Computed values

| compound | space group | system | theory | remark | result | experimental value |
|---|---|---|---|---|---|---|
| TaNbGaC | P63mc | - | r2SCAN meta-GGA | - | interband part of Im ε(ω) at a photon energy of 3 eV 18; interband part of Im ε(ω) at a photon energy of 5 eV 10 | - |
| triclinic CdNa8Sb2O10 | P-1 | - | r2SCAN meta-GGA | - | net spin moment 0.00 Bohr magnetons per atom | - |
| tetragonal Cu3ZnGa2 intermetallic | P4/mmm | - | vdW-DF | - | DOS within ~0.2 eV of EF 0.217 states/eV per atom | - |
| CaLaMnFeO6 | Pc | - | r²SCAN+U | - | number of electrons in occupied 3d states per Fe atom 5.6; occupied Fe 3d band center relative to the valence band maximum -5.90 eV; number of electrons in occupied 2p states per O atom 5.0; occupied O 2p band center relative to the valence band maximum -2.61 eV | - |
| tetragonal barium calcium fluoride (BaCaF4) | I4_1/amd | - | r2SCAN meta-GGA | doubtful | orientationally averaged effective hole mass (harmonic average) 3.226 m_e | - |
| Y5Ir3 | P63/mcm | (10-12) surface, ending in Ir over Y | r2SCAN meta-GGA | - | workfunction 3.07 eV | - |
| cubic iron silicide (FeSi) | Pm-3m | Mössbauer hyperfine parameters of 57Fe | r2SCAN meta-GGA | - | chemical isomer shift of Fe relative to metallic α-iron 0.20 mm/s; iron quadrupole splitting Δ 0.00 mm/s | - |
| triclinic C10H20Cl2CuN4O10 | P-1 | - | r²SCAN+rVV10 | - | elastic constant C44 10.9 GPa; elastic constant C55 9.5 GPa; elastic constant C66 5.1 GPa; elastic constant C14 -2.1 GPa; elastic constant C15 -2.6 GPa; elastic constant C16 0.3 GPa | - |
| L10 PtNi | - | - | mBEEF | - | E_form -0.18 eV per atom | Pt0.5Ni0.5 (alloy, Fm-3m): formation enthalpy -9.264 kJ/mol (298 K, solid solution, from solid Pt and Ni) |
| monoclinic magnesium cadmium telluride (MgCdTe2) | Cm | N on the Te site (N_Te), site 2a at 0.81 0 0.93, in the growth that favours it most | r²SCAN+rVV10 with HSE06 band edges | further charges may be stable | defect formation energy at the valence band maximum (q = +1) 2.90 eV; defect formation energy at the valence band maximum (q = 0) 2.82 eV; defect formation energy at the valence band maximum (q = -1) 3.02 eV | - |
| PbTi2O6 | C2/m | Ti vacancy | HSE06 hybrid DFT | - | charge-state transition level (-/+) referenced to the VBM 1.43 eV; charge-state transition level (-/+) under the CBM 0.79 eV; charge-state transition level (2-/-) referenced to the VBM 2.13 eV; charge-state transition level (2-/-) under the CBM 0.09 eV | - |
| tetragonal SnGeSi2 | I-42d | - | r2SCAN meta-GGA | - | effective e33 along the optimum direction 0.03 C m⁻²; max. longitudinal piezo coefficient d 0.3 pC/N; maximum shear piezoelectric response d_shear 0.6 pC/N; absolute value of the hydrostatic piezoelectric charge coefficient 0.0 pC/N; maximum g33 over all directions 2.1 mV m/N; max. thickness-mode k² 0.0 % | - |
| HfNb3Si2C6 | P3m1 | - | DFT (PBEsol) | - | elastic modulus C33 326.8 GPa; elastic modulus C44 37.17 GPa; Voigt-Reuss-Hill Poisson ratio ν_VRH 0.346; polycrystalline P-wave velocity 6.712 km s⁻¹; vt (polycrystal) 3.254 km s⁻¹; elastic Debye temperature θD 463.1 K | - |
| MoP | P-6m2 | +2.4% shear strain between [11-20] and [0001] | r2SCAN meta-GGA | - | theoretical bandgap 0.00 eV | unstrained MoP (P-6m2): band gap 0 eV (a metal, no gap) |
| orthorhombic magnesium palladium antimonide (MgPd2Sb) | Immm | - | GAM | - | cell volume per atom 17.6 Å^3/atom | - |
| chalcopyrite ZnGeP2 | - | - | an independent-particle absorption spectrum (r²SCAN+rVV10, shifted to HSE06's gap) | - | theoretical optical absorption edge minus bandgap 0.60 eV; Δn(589 nm) 0.046; 589 nm refractive index 3.57 | size of the birefringence 0.039 (single crystal, positive uniaxial), refractive index 3.09 (chalcopyrite) |
| RbPb2CeCl8 | P2/m | - | r²SCAN+U | - | theoretical min. direct gap 2.11 eV; theoretical band gap with SOC 1.98 eV | - |
| monoclinic scandium niobium oxide (ScNb2O6) | P2_1/c | (010) surface plane | r2SCAN meta-GGA | - | surface energy 0.97 J/m2 | - |
| orthorhombic calcium oxide (CaO2) | Cmcm | - | r2SCAN meta-GGA | - | electron effective mass along a 0.45 m_e; electron effective mass along the b axis 1.8 m_e; electron effective mass along c 2.1 m_e | - |
| tetragonal Ti2Ni3Al intermetallic | P4/mmm | - | r2SCAN meta-GGA | - | Drude plasma frequency 4.72 eV; root-mean-square Fermi velocity 3.55 ×10⁵ m/s; electrical resistivity times electron MFP 8.31 ×10⁻¹⁶ Ω m²; smallest intraband plasma frequency 3.23 eV; maximum plasma frequency 5.31 eV; ρλ product along the best axis 6.58 ×10⁻¹⁶ Ω m² | - |
| orthorhombic ZrCu7Al5 intermetallic | Imm2 | - | r2SCAN meta-GGA | - | elastic constant C44 68.9 GPa; elastic constant C55 85.0 GPa; elastic constant C66 82.1 GPa | - |
| Sr2MnO3 | C2/c | +2% biaxial strain in the (001) plane | PET-OMat-S (machine-learned potential) | not the ground state | strain energy 4.623 meV/atom; half-trace of the in-plane stress tensor (compression negative) 2.224 GPa | - |
| Sc4SnN3 | P63/mmc | - | r2SCAN meta-GGA | - | density of states at the Fermi level 0.17 per eV per atom | - |
| trigonal titanium cobalt phosphide (TiCo2P2) | P-3m1 | - | PBEsol+DMFT | - | largest long-lived d-shell local moment in the paramagnetic state 0.158 μB; maximum instantaneous local moment of a d shell 1.607 μB; effective mass enhancement 1.259 | - |